Computed values

HfNb2Re3 (P4/mmm) was studied in DFT-r2SCAN, where its energy above hull equals 0.0 meV/atom, its cohesive energy equals 7.36 eV/atom, its states at Fermi level equals 0.62 per eV per atom, its unenhanced Sommerfeld coefficient equals 8.70 mJ/(mol K²), its density equals 15.38 g/cm³ and its formation energy with spin-orbit coupling equals -0.362 eV/atom.
FeRu3O6 (Cmmm) was studied in r2SCAN+U, where its energy above hull equals 162 meV/atom, its states at Fermi level equals 0.35 per eV per atom, its unenhanced Sommerfeld coefficient equals 8.3 mJ/(mol K²) and its density equals 6.83 g/cm³.
BI3 (P63/m) was studied in r2SCAN+rVV10, where its isochoric heat capacity (50 K) equals 54.8 J/(mol K), its isochoric heat capacity (100 K) equals 69.2 J/(mol K), its isochoric heat capacity (200 K) equals 80.8 J/(mol K), its isochoric heat capacity (298 K) equals 87.6 J/(mol K), its isochoric heat capacity (600 K) equals 95.6 J/(mol K) and its isochoric heat capacity (1000 K) equals 98.4 J/(mol K).
Within DFT-r2SCAN, Ca2PdGa2 (C2/m) is found to have an energy above hull of 37 meV/atom, a cohesive energy of 3.45 eV/atom, a states at Fermi level of 0.56 per eV per atom, an unenhanced Sommerfeld coefficient of 6.55 mJ/(mol K²) and a density of 4.78 g/cm³.
C32H22CuN8O4S4 (P1) was studied in PBEsol+DMFT, where its electronic heat capacity coefficient γ equals 41.46 mJ/(mol K²).
AgAu4Ga2 (C2/m) was studied in DFT-r2SCAN, where its energy above hull equals 80 meV/atom, its cohesive energy equals 3.25 eV/atom, its states at Fermi level equals 0.25 per eV per atom, its unenhanced Sommerfeld coefficient equals 4.13 mJ/(mol K²), its density equals 13.66 g/cm³ and its formation energy with spin-orbit coupling equals -0.079 eV/atom.
HgSbP (P3m1) was studied in r2SCAN+rVV10, where its isochoric heat capacity (50 K) equals 37.5 J/(mol K), its isochoric heat capacity (100 K) equals 56.4 J/(mol K), its isochoric heat capacity (200 K) equals 68.7 J/(mol K), its isochoric heat capacity (298 K) equals 72.0 J/(mol K), its isochoric heat capacity (600 K) equals 74.1 J/(mol K) and its isochoric heat capacity (1000 K) equals 74.7 J/(mol K).
Within DFT-r2SCAN, Ni2AsTe (P-6m2) is found to have an energy above hull of 87 meV/atom, a cohesive energy of 3.80 eV/atom, a states at Fermi level of 0.61 per eV per atom, an unenhanced Sommerfeld coefficient of 5.76 mJ/(mol K²), a density of 8.20 g/cm³ and a formation energy with spin-orbit coupling of -0.182 eV/atom.
Within PBEsol+DMFT, TaV2S3Se3 (Cm) is found to have an electronic heat capacity coefficient γ of 35.964 mJ/(mol K²).
Within r2SCAN+rVV10, Fe4Te3Se (Imm2) is found to have an energy above hull of 0.0 meV/atom, a cohesive energy of 3.91 eV/atom, a states at Fermi level of 0.11 per eV per atom, an unenhanced Sommerfeld coefficient of 2.00 mJ/(mol K²), a density of 5.95 g/cm³ and a formation energy with spin-orbit coupling of -0.170 eV/atom.
Within DFT-r2SCAN, Zn2Te3O8 (C2/c) is found to have a vibrational entropy (50 K) of 31 J/(mol K), a vibrational entropy (100 K) of 94 J/(mol K), a vibrational entropy (200 K) of 208 J/(mol K), a vibrational entropy (298 K) of 302 J/(mol K), a vibrational entropy (600 K) of 499 J/(mol K) and a vibrational entropy (1000 K) of 656 J/(mol K). In the lab, Zn2Te3O8 (C2/c) shows a standard entropy of 299.3 J/(mol K) (powder, 298.15 K, relaxation calorimetry).
Y3Ir2Ge2 (Pbcm) was studied in DFT-r2SCAN, where its energy above hull equals 0.0 meV/atom, its cohesive energy equals 5.90 eV/atom, its states at Fermi level equals 0.49 per eV per atom, its unenhanced Sommerfeld coefficient equals 7.98 mJ/(mol K²), its density equals 9.02 g/cm³ and its formation energy with spin-orbit coupling equals -0.981 eV/atom.
TlMnSeF2 (P4/mmm) was studied in DFT-r2SCAN, where its energy above hull equals 97 meV/atom, its cohesive energy equals 3.71 eV/atom, its states at Fermi level equals 0.22 per eV per atom, its unenhanced Sommerfeld coefficient equals 2.55 mJ/(mol K²), its density equals 6.76 g/cm³ and its formation energy with spin-orbit coupling equals -1.770 eV/atom.
CaAgZn3 (I4mm) was studied in DFT-r2SCAN, where its energy above hull equals 55 meV/atom, its cohesive energy equals 2.08 eV/atom, its states at Fermi level equals 0.49 per eV per atom, its unenhanced Sommerfeld coefficient equals 5.75 mJ/(mol K²) and its density equals 5.88 g/cm³.
Within DFT-r2SCAN, Mn2Ir (Cmcm) is found to have a cohesive energy of 4.94 eV/atom, a states at Fermi level of 0.45 per eV per atom, an unenhanced Sommerfeld coefficient of 3.15 mJ/(mol K²), a density of 12.1 g/cm³ and a formation energy with spin-orbit coupling of -0.404 eV/atom.
Within DFT-r2SCAN, amorphous Mo38W18Ni13Si31 (at.%) (remark: a learned potential made the glass) is found to have a states at Fermi level of 0.55 per eV per atom and a bare Sommerfeld coefficient of 1.6 ×10⁻⁴ k_B/K per atom.